First-principles data

TiPd2Au in P4/mmm / r2SCAN / field gradient Vzz (Ti): 2.22 ×10²¹ V/m² / field gradient's asymmetry (Ti): 0.00 / quadrupole coupling size (Ti): 13.3 MHz / highest NQR line (Ti): 2.84 MHz / field gradient Vzz (Pd): -5.58 ×10²¹ V/m² / field gradient's asymmetry (Pd): 0.00
PbSn4ZnSe6 in P2/m / r2SCAN / density of states within about 0.4 eV of the Fermi level: 0.070 states/eV per atom
FePd5 in Cmmm / r2SCAN / rms displacement along one axis at 298 K (Fe): 0.083 Å / rms displacement along one axis at 298 K (Pd): 0.074 Å
Rb4Cd3SnCl12 in Im-3m / r²SCAN+rVV10 / energy above hull: 35 meV/atom / cohesive energy: 3.09 eV/atom / density: 3.50 g/cm³ / formation energy with spin-orbit coupling: -1.757 eV/atom
AlGa5Te6 in Cm / r²SCAN+rVV10 (remark: doubtful: it includes the strain energy of another functional's geometry) / formation energy: -0.42 eV/atom
NiV2O6 in C2/c, (100) surface, ending in 2 O over V and O, from the bulk band edges / r²SCAN+U / surface electron affinity: 6.38 eV
Ba2Cu4Zn3Ga in P-4m2 / PBEsol / density of states within about 0.2 eV of the Fermi level: 0.478 states/eV per atom
SrYGa4 in I-4m2 / LDA / formation energy: -0.57 eV/atom
Ir3Si2 in P-3m1 / PBEsol / elastic constant C33: 313.8 GPa / elastic constant C44: 144.3 GPa / Drude plasma energy (mean over directions): 6.378 eV / Drude plasma energy (in the basal plane): 6.658 eV / Drude plasma energy (along c): 5.780 eV / resistivity times mean free path, ρλ (mean over directions): 12.93 10⁻¹⁶ Ω m²
Na2CaNpO4 in P2/m / r2SCAN / net magnetic moment: 0.38 μB/atom
cementite (triiron carbide) in Pnma / PBEsol, Reuss's bound at 300 K, on the crystal relaxed again in that / bulk modulus: 227 GPa; vs experimental value: bulk modulus = 179.4 GPa (orthorhombic cementite, powder, 300 K, x-ray diffraction compression data)
Cr2UVO8 in Cmmm / r²SCAN+U / energy above hull: 66 meV/atom / density: 6.58 g/cm³
indium(II) selenide (InSe) in Pmmn / r²SCAN+rVV10 / colour CIELAB (L*): 67 / colour CIELAB (a*): -2 / colour CIELAB (b*): -2 / colour CIELAB (C*): 3
NiCl2·2H2O in C2/m / HSE06 / sizes of the largest moments within atomic spheres (Ni): 1.69 μB
Zn(NH3)CO3 in Pna21, F-for-O substitution, site 4a at 0.22 0.97 0.17 / r²SCAN+rVV10 with HSE06 band edges / transition level above valence band (+1/-1): 3.15 eV / transition level below conduction band (+1/-1): 2.65 eV
LiIrPt2 in Cmmm / HSE06 / theoretical band gap: 0.00 eV